At's ionization energy is 899 kJ/mol. Rn's ionization energy is 1037 kJ/mol. Fr has an ionization energy of 393 kJ/mol. The ionization energy of Ra is 509 kJ/mol.